Computed values

Formula & Space group & Functional & Remark & Result & experimental value \\
\hline
NbRhSb & F-43m & r²SCAN & - & energy above hull 160 meV/atom; cohesive energy 5.25 eV/atom; states at Fermi level 0.63 per eV per atom; unenhanced Sommerfeld coefficient 4.47 mJ/(mol K²); density 8.89 g/cm³; formation energy with spin-orbit coupling -0.439 eV/atom & - \\
AgPdSe2 & R3m & r²SCAN & - & energy above hull 90 meV/atom; cohesive energy 3.19 eV/atom; states at Fermi level 0.44 per eV per atom; unenhanced Sommerfeld coefficient 4.12 mJ/(mol K²); density 7.76 g/cm³ & - \\
YMg9Zn3 & C2/m & r²SCAN & - & energy above hull 18 meV/atom; cohesive energy 1.95 eV/atom; states at Fermi level 0.30 per eV per atom; unenhanced Sommerfeld coefficient 9.2 mJ/(mol K²); density 3.12 g/cm³ & - \\
rhombohedral perovskite BiAlO3 & - & GGA-PBEsol & - & lowest optical phonon at the zone centre (negative if imaginary) 83.72 cm⁻¹; mean linear thermal expansion coefficient at 300 K 6.497 10⁻⁶/K; mean Grüneisen parameter at 300 K 0.930; heat capacity at constant pressure at 300 K 96.50 J/(mol K); entropy at 298.15 K 100.55 J/(mol K) & - \\
PtSn with 5 of 10 Pt atoms replaced by Pd & - & r²SCAN & - & volume change on forming from the elements -5.22 %; heat of formation -0.623 eV/atom; energy above competing phases -0.00030 eV/atom & - \\
vanadium chromium antimonide (V3Cr3Sb2) & R32, No. 155 & PBEsol+DMFT & - & electronic heat capacity coefficient γ 22.160 mJ/(mol K²) & - \\
La2O2Te & I4/mmm, No. 139 & PET-OMAD-S (machine-learned potential) & - & lowest optical phonon at the zone centre (negative if imaginary) 63.71 cm⁻¹; mean linear thermal expansion coefficient at 300 K 17.22 10⁻⁶/K; thermal expansion coefficient across the c axis at 300 K -4.436 10⁻⁶/K; thermal expansion coefficient along the c axis at 300 K 60.52 10⁻⁶/K; mean Grüneisen parameter at 300 K 1.887; heat capacity at constant pressure at 300 K 117.50 J/(mol K) & - \\
Ni2In3-based alloy with site fractions of 4/8 Zn on the Ni sublattice and 5/12 Bi on the In sublattice & - & r²SCAN & it fails the test of stability & volume change on forming from the elements -6.06 %; heat of formation -0.0138 eV/atom; energy above competing phases 0.12 eV/atom & - \\
YSbTe & I4/mmm, No. 139 & r2SCAN+rVV10 & - & cohesive energy 4.50 eV/atom; states at Fermi level 0.13 per eV per atom; unenhanced Sommerfeld coefficient 0.96 mJ/(mol K²); density 6.67 g/cm³; formation energy with spin-orbit coupling -1.283 eV/atom & - \\
intermetallic LaAgAl3 & I-4m2, No. 119 & r²SCAN & - & energy above hull 22 meV/atom; cohesive energy 3.96 eV/atom; states at Fermi level 0.28 per eV per atom; unenhanced Sommerfeld coefficient 3.30 mJ/(mol K²); density 5.15 g/cm³ & - \\
intermetallic Hf2NbAg & P4/mmm, No. 123 & r²SCAN & - & energy above hull 89 meV/atom; cohesive energy 5.50 eV/atom; states at Fermi level 0.90 per eV per atom; unenhanced Sommerfeld coefficient 8.52 mJ/(mol K²); density 11.72 g/cm³; formation energy with spin-orbit coupling 0.008 eV/atom & - \\
YScTeO6 & P-31c & r²SCAN & - & vibrational entropy (50 K) 8.1 J/(mol K); vibrational entropy (100 K) 35.1 J/(mol K); vibrational entropy (200 K) 99.0 J/(mol K); vibrational entropy (298 K) 158.4 J/(mol K); vibrational entropy (600 K) 290.7 J/(mol K); vibrational entropy (1000 K) 399.6 J/(mol K) & - \\
intermetallic ZrPdAl & P6_3/mmc, No. 194 & PBEsol+DMFT & - & electronic heat capacity coefficient γ 3.216 mJ/(mol K²) & - \\
CaAlSiO4F & C2/c & r²SCAN & - & isochoric heat capacity (50 K) 10.4 J/(mol K); isochoric heat capacity (100 K) 40.8 J/(mol K); isochoric heat capacity (200 K) 99.2 J/(mol K); isochoric heat capacity (298 K) 134.4 J/(mol K); isochoric heat capacity (600 K) 176.8 J/(mol K); isochoric heat capacity (1000 K) 190.4 J/(mol K) & heat capacity 137.4 J/(mol K) (powder, 300 K, DSC) \\
strontium phosphide (Sr5P9) & Fdd2, No. 43 & r²SCAN & - & energy above hull 29 meV/atom; cohesive energy 3.79 eV/atom; states at Fermi level 0.24 per eV per atom; unenhanced Sommerfeld coefficient 8.0 mJ/(mol K²); density 3.46 g/cm³ & - \\
Ca2In3Ga & Pmm2 & r²SCAN & - & energy above hull 108 meV/atom; cohesive energy 2.85 eV/atom; states at Fermi level 0.42 per eV per atom; unenhanced Sommerfeld coefficient 5.94 mJ/(mol K²); density 5.28 g/cm³ & - \\